compound; symmetry; expt.; method; r2SCAN gap without the coupling [eV]
tetragonal Ba1 Cl8 Sr3; #139; -; r2SCAN; 5.81
triclinic Bi1 Li3 O3; #2; -; r2SCAN; 2.80
CuIn5S8; C2; CuIn5S8 (alloy, Fd-3m): band gap 1.35 eV (0 K, intrinsic resistivity and Hall effect); r2SCAN; 0.65
cubic B12 H20 N2; #202; -; r2SCAN; 6.28
monoclinic Ba5 Sn1 Te6; #12; -; r2SCAN; 2.00
triclinic Cl4 Nb1 O1 Te4; #2; -; r2SCAN; 0.78
C10H13ClN2O4S; C2/m; -; r2SCAN; 3.32
tetragonal Br4 Hg1 Li2; #82; -; r2SCAN; 2.86
rhombohedral Ag2 Cl6 K1 La1; #146; -; r2SCAN; 2.98
monoclinic F8 La2 Ra1; #12; -; r2SCAN; 7.37
RbLiV2O6; C2/c; -; r2SCAN; 3.22
monoclinic C4H14F4N2Si; #14; -; r2SCAN; 7.78
tetragonal Be5 Se2 Te3; #119; -; r2SCAN; 2.33
Li3In2(PO4)3; R-3; -; r2SCAN; 4.75
triclinic C26H32N2O8; #2; -; r2SCAN; 3.29
hexagonal Al2 H9 K3; #194; -; r2SCAN; 3.59
tetragonal La3 N5 Nb2 Se2; #139; -; r2SCAN; 0.10
AuGaSe2; P42/m; -; r2SCAN; 2.18